Calculations on amorphous Sn56In24Si12W8 oxide with r2SCAN+rVV10 (remark: a learned potential made the glass) yield a lattice vibrational entropy at 300 K of 2.39 k_B per atom and a vibrational zero-point energy of 72.1 meV per atom. Calculations on ordered CoAlSn0.5Si0.5 in Imma, #74 with PBEsol+DMFT yield a γ of 7.101 mJ/(mol K²). Calculations on kappa-phase Re4Hf9B with DFT-r2SCAN yield a hull distance of 0.0 meV per atom, a cohesive energy of 7.06 eV/atom, a DOS(E_F) of 0.55 per eV per atom, a γ_band of 18.2 mJ/(mol K²), a density of 14.98 g cm⁻³ and a formation energy with SOC of -0.382 eV/atom. Calculations on Cd2Na3SbO6 in C2/m, #12 with DFT-r2SCAN yield a C_V,m at 50 K of 42 J/(mol K), a C_V,m at 100 K of 113 J/(mol K), a C_V,m at 200 K of 205 J/(mol K), a C_V,m at 298 K of 247 J/(mol K), a C_V,m at 600 K of 284 J/(mol K) and a C_V,m at 1000 K of 294 J/(mol K). Calculations on the zirconium rhodium germanide Zr4Rh3Ge in Pm, #6 with DFT-r2SCAN yield a hull distance of 68 meV per atom, a cohesive energy of 6.20 eV/atom, a DOS(E_F) of 0.55 per eV per atom, a γ_band of 10.40 mJ/(mol K²) and a density of 8.36 g cm⁻³. With DFT-r2SCAN, we obtain for NbPtZn intermetallic in P63/mmc, #194 a hull distance of 0.0 meV per atom, a cohesive energy of 5.12 eV/atom, a DOS(E_F) of 0.38 per eV per atom, a γ_band of 2.67 mJ/(mol K²), a density of 12.81 g cm⁻³ and a formation energy with SOC of -0.579 eV/atom. With DFT-r2SCAN, we obtain for La6RuIr2Pd intermetallic in R3, #146 a hull distance of 39 meV per atom, a cohesive energy of 5.43 eV/atom, a DOS(E_F) of 0.47 per eV per atom, a γ_band of 11.2 mJ/(mol K²), a density of 7.88 g cm⁻³ and a formation energy with SOC of -0.583 eV/atom. Calculations on La2AuZn3Ge4 in P-4m2 with DFT-r2SCAN yield a hull distance of 24 meV per atom, a cohesive energy of 3.68 eV/atom, a DOS(E_F) of 0.19 per eV per atom, a γ_band of 4.4 mJ/(mol K²), a density of 7.96 g cm⁻³ and a formation energy with SOC of -0.564 eV/atom. With DFT-r2SCAN, we obtain for chalcopyrite silver gallium diselenide (AgGaSe2) in I-42d, #122 a vibrational entropy S_vib at T = 50 K of 31.2 J/(mol K), a vibrational entropy S_vib at T = 100 K of 70.4 J/(mol K), a vibrational entropy S_vib at T = 200 K of 126.8 J/(mol K), a vibrational entropy S_vib at T = 298 K of 164.0 J/(mol K), a vibrational entropy S_vib at T = 600 K of 232.0 J/(mol K) and a vibrational entropy S_vib at T = 1000 K of 282.8 J/(mol K). In the lab, it shows a standard entropy of 159.6 J/(mol K) (298 K, EMF). Calculations on Cs4NaU3O12 in Im-3m with DFT-r2SCAN yield a hull distance of 41 meV per atom, a cohesive energy of 5.49 eV/atom, a DOS(E_F) of 0.48 per eV per atom, a γ_band of 22.6 mJ/(mol K²), a density of 6.86 g cm⁻³ and a formation energy with SOC of -2.821 eV/atom. With DFT-r2SCAN, we obtain for Ba3Rh2Zn4 in C2/m a hull distance of 93 meV per atom, a cohesive energy of 2.83 eV/atom, a DOS(E_F) of 0.53 per eV per atom, a γ_band of 11.16 mJ/(mol K²) and a density of 6.23 g cm⁻³. With r2SCAN+rVV10, we obtain for AgC2N2H4S in P-1, #2 a vibrational entropy S_vib at T = 50 K of 30 J/(mol K), a vibrational entropy S_vib at T = 100 K of 69 J/(mol K), a vibrational entropy S_vib at T = 200 K of 129 J/(mol K), a vibrational entropy S_vib at T = 298 K of 174 J/(mol K), a vibrational entropy S_vib at T = 600 K of 276 J/(mol K) and a vibrational entropy S_vib at T = 1000 K of 370 J/(mol K). With DFT-r2SCAN, we obtain for Na6Be8O11 in P-1 a vibrational entropy S_vib at T = 50 K of 25 J/(mol K), a vibrational entropy S_vib at T = 100 K of 100 J/(mol K), a vibrational entropy S_vib at T = 200 K of 260 J/(mol K), a vibrational entropy S_vib at T = 298 K of 403 J/(mol K), a vibrational entropy S_vib at T = 600 K of 742 J/(mol K) and a vibrational entropy S_vib at T = 1000 K of 1032 J/(mol K). Calculations on amorphous Sb50Se50 with r2SCAN+rVV10 (remark: a learned potential made the glass) yield a lattice vibrational entropy at 300 K of 5.52 k_B per atom and a vibrational zero-point energy of 20.9 meV per atom. Calculations on Nb3Ir intermetallic in Pm-3n, #223 with DFT-r2SCAN yield an isotropically averaged linear thermal expansion coefficient (TEC) at 300 K of 5.330 10⁻⁶/K, a Grüneisen constant γ at 300 K of 1.612, a heat capacity C_p at 300 K of 96.72 J/(mol K) and an entropy at 298.15 K of 131.88 J/(mol K). With DFT-r2SCAN, we obtain for GdFe6Sn6 intermetallic in Cmcm, #63 a hull distance of 69 meV per atom, a cohesive energy of 4.04 eV/atom, a DOS(E_F) of 0.40 per eV per atom, a γ_band of 12.2 mJ/(mol K²), a density of 8.69 g cm⁻³ and a formation energy with SOC of -0.073 eV/atom. With a learned potential, harmonic, at constant volume, without any electrons' part, on a structure that the potential relaxed and DFT didn't, we obtain for YSbTe in Pnma, #62 a harmonic heat capacity at 298 K by a learned potential of 72.6 J/(mol K). With DFT-r2SCAN, we obtain for Ti3RuRh2 intermetallic in P4/mmm, #123 a hull distance of 26 meV per atom, a cohesive energy of 6.00 eV/atom, a DOS(E_F) of 0.92 per eV per atom, a γ_band of 13.02 mJ/(mol K²) and a density of 8.53 g cm⁻³. With r2SCAN+DMFT at 600 K with a fixed double counting, we obtain for the chromium nickel germanide Cr3NiGe4 in R3, #146 (double counting: fixed, bands: r2scan, kelvin: 600) a magnetic-ion character at the poorer band edge in DMFT, set to 0 if gapless or if a wide band determines the gap of 0.00 % and an electronic heat capacity coefficient by DMFT of 40.8 mJ/(mol K²). Calculations on the yttrium palladium arsenide YPd7As2 in I4/mmm, #139 with DFT-r2SCAN yield a hull distance of 23 meV per atom, a cohesive energy of 4.46 eV/atom, a DOS(E_F) of 0.46 per eV per atom, a γ_band of 10.8 mJ/(mol K²) and a density of 9.64 g cm⁻³. With PBEsol+DMFT, we obtain for dicobalt silicide (Co2Si) in P-62m, #189 (at the lattice parameters of Pd2Si) a γ of 104.04 mJ/(mol K²). With r2SCAN+U, we obtain for the calcium molybdenum oxide CaMoO3 in P21/c, #14 a mean atomic volume V_at (T = 300 K) of 12.12 Å³ per atom, a ρ(300 K) of 5.04 g cm⁻³, a static-lattice bulk modulus of 179 GPa, a bulk modulus K at T = 0 K of 174 GPa, a bulk modulus K at T = 300 K of 172 GPa and a heat capacity at constant pressure (T = 300 K) of 99.5 J/(mol K). Experimentally, CaMoO3 (Pnma) has a volume of 11.84 Å³/atom (diffraction). Experimentally, CaMoO3 (perovskite type, Pnma) has a density of 5.171 g/cm³ (X-ray cell volume). With r2SCAN+rVV10, we obtain for non-crystalline Se50Te42Ge8 (remark: a learned potential made the glass) a lattice vibrational entropy at 300 K of 5.62 k_B per atom and a vibrational zero-point energy of 21.4 meV per atom. Calculations on the zinc palladium oxide Zn2PdO4 in Imma, #74 with DFT-r2SCAN yield a C_V,m at 50 K of 18.9 J/(mol K), a C_V,m at 100 K of 52.5 J/(mol K), a C_V,m at 200 K of 105.0 J/(mol K), a C_V,m at 298 K of 133.7 J/(mol K), a C_V,m at 600 K of 162.4 J/(mol K) and a C_V,m at 1000 K of 170.1 J/(mol K).